Calculated properties

Calculations on tetragonal Sc7GaN8 in P4/mmm with PBEsol yield a min. optical phonon freq. at Γ (imag. as negative) of -44.72 cm-1.
With r2SCAN, we obtain for hexagonal YIr3B2 in P6/mmm an enthalpy of formation of -0.8 eV per atom.
With r2SCAN shifted to the HSE06 gap, we obtain for Rb2SrP2O6 in C2/m a direct absorption onset at α = 1 μm⁻¹ of 6.83 eV, a theoretical absorption onset relative to the band gap of 0.64 eV, a direct absorption onset at α = 10 μm⁻¹ of 7.45 eV, a coefficient of direct absorption for 589 nm light of 0.00 per μm and a maximum theoretical PV efficiency for a 0.5-micrometer-thick absorber (direct absorption only) of 0.0 %.
Calculations on BN in F-43m with r2SCAN yield a pressure coefficient of the highest-frequency mode of 3.3 cm-1/GPa, a mode Grüneisen parameter γ of the highest optical phonon of 1.24, a minimum mode Grüneisen parameter for frequencies at or above 50 cm-1 of 1.24 and an elastic bulk modulus of 392 GPa. Experiment gives it a bulk modulus of 400 GPa (zinc blende, Brillouin scattering).
Calculations on a tetragonal HfPd2Au(110) slab in P4/mmm (7.3 Å thick layer) with r2SCAN yield an average nearest-neighbor distance of 2.748 Å, a separation of the film's two opposite outermost atomic planes of 5.069 Å and a minimum interatomic distance of 2.718 Å.
Calculations on HZO(001) [P21] [ferroelectric hafnia (100)] deposited on hafnium triselenide (001) [P21/m] with r2SCAN+rVV10 with HSE06 band edges yield a VBO (HfZrO4 − HfSe3) of -2.70 eV and a CBO (HfZrO4 − HfSe3) of 2.20 eV.
With r2SCAN+rVV10, we obtain for a HZO(001) [P-1]/tungsten(100) [Im-3m] junction (remark: an idealized interface; this method failed its lab check) an inverse interfacial capacitance density including ionic relaxation of -0.9 m²/F and an interface contribution to EOT (relaxed ions) of -0.3 Å.
With r2SCAN, we obtain for tetragonal Cd2OTe in I-42d a Te-site Vzz of -11.9 ×10²¹ V/m² and a Te quadrupolar asymmetry parameter ηQ of 0.00.
With r2SCAN, we obtain for tetragonal Mg2Ir5AlB2 in P4/mbm an unscreened Drude plasma energy of 4.77 eV, a solar absorptance αs (opaque) of 45 %, a light transmittance τv of a 10 nm layer of 33 % and an average interband ε₂ between 800 and 2500 nm of 25.
With HISS, we obtain for hexagonal TiMo2AlC2 in P63/mmc (remark: without LO-TO splitting) a maximum zone-center phonon frequency (no LO-TO splitting) of 783 cm-1. In experiments on TiMo2AlC2 (P63/mmc), the highest zone-centre phonon is 704.2 cm⁻¹ (powder, Raman).
With r2SCAN+rVV10, we obtain for a Sc5Si3(10-10) [P63/mcm]/copper gallium sulfide (101) [I-42d] junction a shortest interatomic distance across the interface of 2.19 Å and an interface dipole potential of -1.64 eV.
With r2SCAN+rVV10 with HSE06 band edges, we obtain for a vacancy on the scandium sublattice (V_Sc) in triclinic ScPSe3S in P-1 (under the most favorable growth conditions for the defect) a formation energy with the Fermi level at midgap of 1.72 eV.
With HSE06, we obtain for rhombohedral Ag2MgHgCl6 in R3 a theoretical band gap of 2.7 eV.
Calculations on hexagonal Ni3RuIr3 in P63/m with r2SCAN yield a Ni spin moment magnitude (with SOC) of 0.55 μB, an Ir spin moment magnitude (with SOC) of 0.16 μB and a total spin magnetic moment with spin-orbit coupling of 2.02 μB per formula unit.
Calculations on a manganese atom occupying a tin lattice site (Mn_Sn) in ilmenite-type MgSnO3 with r2SCAN with HSE06 band edges yield an E(+2/+1) - E_VBM of 0.36 eV, an E_CBM - E(+2/+1) of 4.15 eV, an E(+1/0) - E_VBM of 0.91 eV, a donor ionization energy (+1/0) of 3.61 eV, an acceptor ionization energy (0/-1) of 3.79 eV and an E_CBM - E(0/-1) of 0.73 eV.
With r2SCAN+rVV10 shifted to the HSE06 gap, we obtain for TlAgThCl6 in P-31c a n(0) of 1.79, an ion-clamped dielectric constant of 3.22, a refractive index at 589 nm of 1.83, a long-wavelength Δn of 0.004, a Δn at 589 nm of 0.004 and an Abbe's number of 33.